Reported measurements

- Al2HgSe4 (I-4, Z = 2, diffraction): volume of the unit cell (experimental) 350 Å³
- SrLi2In2Ge2 (R-3m, hexagonal axes, 21 atoms per cell, single crystal, 200 K, single-crystal X-ray diffraction): volume of the unit cell (experimental) 451 Å³
- V2H10Se2O13 (C2/c, Z = 4, 120 K, diffraction): volume of the unit cell (experimental) 1120 Å³
- Mn7(OH)3(VO4)4 (P63mc, 66 atoms per cell, idealized formula, sample slightly Mn and V deficient, powder X-ray diffraction): volume of the unit cell (experimental) 796 Å³